- Cs2CuCl4 (Pnma): DFT-r2SCAN G_iso 4.72 GPa, polycrystalline Young's modulus E 12.7 GPa, Poisson's ratio (polycrystalline average) 0.346, elastic stiffness constant C11 23.3 GPa, elastic stiffness constant C12 6.9 GPa, elastic stiffness constant C13 10.9 GPa
- Ti2Rh3Sn (P-3m1): DFT-r2SCAN maximum ρλ over the transport axes 24.1 ×10⁻¹⁶ Ω m²
- La8As3PS4 (#166): r²SCAN+rVV10 average QTAIM charge of La 1.64 e, average QTAIM charge of As -1.76 e, average QTAIM charge of P -1.84 e, average QTAIM charge of S -1.50 e
- V3W11Mo2SnAs (I4mm), (001) surface: DFT-r2SCAN E_surf 0.55 J m⁻²
- fcc copper(110)/rhombohedral indium monoselenide (0001) stack, lattice match 2: r²SCAN+rVV10 smallest cross-interface atomic separation 2.37 Å, interface dipole 0.211 eV
- SrZnIn2 (#63): DFT-r2SCAN modulus of elasticity in shear 27.7 GPa, Young's modulus 68.8 GPa, Poisson's ratio σ 0.24, mass per unit volume 5.99 g cm⁻³, B 43.4 GPa, universal anisotropy index A^U 0.35
- Mg8SeTe7 (#25), uniaxial [010] strain of +3%: r²SCAN0 calculated bandgap 3.91 eV
- cadmium sulfide (CdS) (#186): DFT-PBEsol (remark: without LO-TO splitting) maximum zone-center phonon frequency (no LO-TO splitting) 297 cm^-1 [experiment: CdS (F-43m): highest zone-centre phonon 246 cm⁻¹ (film, 4.1 nm, 100 K, in situ resonant Raman)]
- ZrIrCuIn (#216): DFT-HSE06 DOS within ~0.2 eV of E_F 0.596 states/eV per atom, average v_F 4.461 10⁵ m/s, VRH shear modulus G 47.29 GPa, polycrystalline Young's modulus (Hill) 129.4 GPa, elastic stiffness constant C11 196.3 GPa, elastic stiffness constant C12 148.5 GPa
- FeRuO4 (11-1) (#14), 0.25 O (out of O) termination above O, from the bulk band edges: DFT-r2SCAN surface ionisation energy 6.84 eV
- La2NiS (#63): DFT-r2SCAN size of the S NMR quadrupolar coupling C_Q 1.29 MHz, highest S NQR frequency 0.690 MHz
- Mg2AgAuIn2Te6 (#1): DFT-PBEsol energy relative to the composition-weighted average of MgAgInTe3 and MgAuInTe3 in their Cm forms 0.748 meV per atom
- BaAg2AsSe4 (#23): r²SCAN+rVV10 imaginary part of the interband dielectric function at 3 eV 3.9, imaginary part of the interband dielectric function at 5 eV 6.5
- inverse perovskite Sr3GeO (#62): DFT-r2SCAN optical dielectric constant calculated with r2SCAN 11.23
- Ti3Fe2Ga3 (P-62m): DFT-r2SCAN R at λ = 450 nm 52 %, R at λ = 550 nm 53 %, R at λ = 633 nm 57 %, R at λ = 650 nm 58 %
- In2BiSbO8 (#71): DFT-PBEsol lowest optical phonon frequency at Γ (imaginary shown as negative) 67.00 cm^-1
- TaCo2Ga (I4/mmm): PBEsol+DMFT largest local d moment surviving at long times in the paramagnet 0.486 μB, largest instantaneous d-shell magnetic moment 1.462 μB, QP mass enhancement 1.860
- LaY7O12 (#15): DFT-r2SCAN La rms displacement from equilibrium along a, ⟨u_a²⟩^(1/2), at 298 K 0.083 Å, √⟨u_b²⟩ of La at 298 K 0.074 Å, root mean square atomic displacement (La, ∥ c, 298 K) 0.075 Å, Y rms displacement from equilibrium along a, ⟨u_a²⟩^(1/2), at 298 K 0.063 Å, √⟨u_b²⟩ of Y at 298 K 0.064 Å, root mean square atomic displacement (Y, ∥ c, 298 K) 0.063 Å
- Cu5Au2 (#12): DFT-r2SCAN DOS at the Fermi level 0.28 per eV per atom
- Na3WF7 (#8): DFT-HSE06 magnitude of the largest W magnetic moment within atomic spheres 0.98 μB
- La16Co5Ir3 (#8): DFT-r2SCAN 5d-projected electron count per Ir site in the occupied bands 8.0, band center ε_5d − E_F of occupied Ir states -2.97 eV
- LaFe6Ga6 (#71): DFT-r2SCAN bare plasma frequency ω_pl 3.11 eV, square root of the mean-square Fermi velocity 2.91 ×10⁵ m/s, λ × ρ_0 17.8 ×10⁻¹⁶ Ω m², minimum plasma frequency 2.74 eV, Drude plasma energy (maximum over directions) 3.53 eV, resistivity × MFP along the best axis 16.7 ×10⁻¹⁶ Ω m²
- BaMg2IrZn (#123): DFT-r2SCAN modulus of elasticity in shear 20.7 GPa, Young's modulus 55.3 GPa, Poisson's ratio σ 0.34, mass per unit volume 5.79 g cm⁻³, B 56.5 GPa, universal anisotropy index A^U 5.0
- PdTiO2 (#6): r²SCAN+U (remark: the magnetic order is undecided) max. atomic moment 0.49 μB, μ_0M 0.09 T, absolute spin polarisation at the Fermi level 57 %, energy change from FM to the most stable non-FM ordering 0.0 meV per magnetic atom
- Ca2Au3Ga (#8): DFT-r2SCAN bulk modulus B_0 72 GPa
- Cu2CdSnTe3S (Cm): DFT-r2SCAN magnetic moment per atom 0.00 Bohr magnetons per atom
- CaSnTeO6 (P312): DFT-r2SCAN average frequency weighted by the Ca partial VDOS 200 cm^-1, average frequency weighted by the Sn partial VDOS 212 cm^-1, average frequency weighted by the Te partial VDOS 258 cm^-1, average frequency weighted by the O partial VDOS 467 cm^-1
- Sc4PS3 (#65): DFT-r2SCAN V_zz(P) 0.14 ×10²¹ V/m², EFG asymmetry parameter η at the P site 0.47
- Sc3Ag2Ga (#123): DFT-r2SCAN CIELAB lightness L* 74, colour parameter a* 3, yellowness (b*) 5, C* 6
- CePmCl5 (#11): r²SCAN+U shifted to the HSE06 gap (remark: 4f levels left out) calculated onset–gap separation (E_onset − E_gap) 0.49 eV, photon energy hν at the 10 per micron onset of direct absorption 1.58 eV, direct absorption coefficient at 589 nm 0.95 per μm, limiting efficiency of a 0.5-micrometre-thick solar cell based on the direct absorption spectrum 15.8 %
- a-ZrO2 with a PtSc metal gate: r²SCAN with HSE06 band edges (remark: a learned potential made the glass; doubtful) Schottky barrier Φ_p 4.23 eV
- BiRhS2 (R-3m): DFT-r2SCAN modulus of elasticity in shear 23.9 GPa, Young's modulus 65.9 GPa, Poisson's ratio σ 0.38, mass per unit volume 7.15 g cm⁻³, B 90.3 GPa, universal anisotropy index A^U 5.6